Computed values

When La2RhSe (lanthanum rhodium selenide) (#123) is calculated with MACE-MPA-0 (machine-learned potential), the bulk modulus B is 64 GPa.
When Ca2La2In2N (calcium lanthanum indium nitride) (#141) is calculated with DFT-r2SCAN, the bulk modulus B is 54 GPa.
When Ca2CuN2 (calcium copper nitride) (#139) is calculated with PET-MAD-S 1.6 (machine-learned potential), the bulk modulus B is 90 GPa.
We ran MACE-MPA-0 (machine-learned potential) on intermetallic Hf2TaNbCr8 (#115) and found that its bulk modulus B is 203 GPa.
We ran DFT-PBEsol on intermetallic TaCo2 (#12) and found that its bulk modulus B is 256 GPa.
When La2Ir3CuSi4 (P-4m2) is calculated with DFT-r2SCAN, the bulk modulus B is 157 GPa.
When intermetallic BaCu2Ga2Al (#63) is calculated with DFT-r2SCAN, the bulk modulus B is 77 GPa.
When Nb2PtS4Se2 (#12) is calculated with r2SCAN+rVV10, the bulk modulus B is 48 GPa.
We ran DFT-r2SCAN on intermetallic Co5RuAl6 (#65) (on the lattice of Rh5RuAl6) and found that its bulk modulus B is 114 GPa.
When Li2TaO3 (lithium tantalum oxide) (#71) is calculated with DFT-r2SCAN, the bulk modulus B is 157 GPa.
We ran r2SCAN+rVV10 on LiAlGeSe4 (I-4) and found that its bulk modulus B is 32 GPa.
When WC-type BRu is calculated with DFT-r2SCAN, the bulk modulus B is 326 GPa. In the lab, BRu (P-6m2) shows a bulk modulus of 261 GPa (powder).
We ran DFT-r2SCAN on NiPt2Si2 (nickel platinum silicide) (#2) and found that its bulk modulus B is 199 GPa.
We ran r2SCAN+U+rVV10 on F4H8N2OV (#33) and found that its bulk modulus B is 37 GPa.
When trigonal BaSi2 (P-3m1) is calculated with r2SCAN+rVV10, the bulk modulus B is 57 GPa. In experiments on BaSi2 (Pnma), the bulk modulus is 27.94 GPa (powder, high-pressure X-ray diffraction).
When shandite-type In2Ni3Se2 is calculated with DFT-r2SCAN, the bulk modulus B is 80 GPa.
We ran PET-OMat-S (machine-learned potential) on FeIr2 (P21/m) and found that its bulk modulus B is 301 GPa.
When PdH2 (Fm-3m) is calculated with HISS, the bulk modulus B is 172 GPa.
We ran DFT-r2SCAN on YMn4S8 (yttrium manganese sulfide) (#166) and found that its bulk modulus B is 50 GPa.
When Pt5InP (platinum indium phosphide) (#123) is calculated with DFT-r2SCAN, the bulk modulus B is 225 GPa.
When intermetallic Hf2Sn (#194) is calculated with DFT-r2SCAN, the bulk modulus B is 121 GPa.
When SrRuPdGe2 (I-4m2) is calculated with DFT-r2SCAN, the bulk modulus B is 87 GPa.
When PbNb5Se8 (C2/m) is calculated with DFT-r2SCAN, the bulk modulus B is 72 GPa.
When Ge2N5Ti2 (#164) is calculated with DFT-r2SCAN, the bulk modulus B is 107 GPa.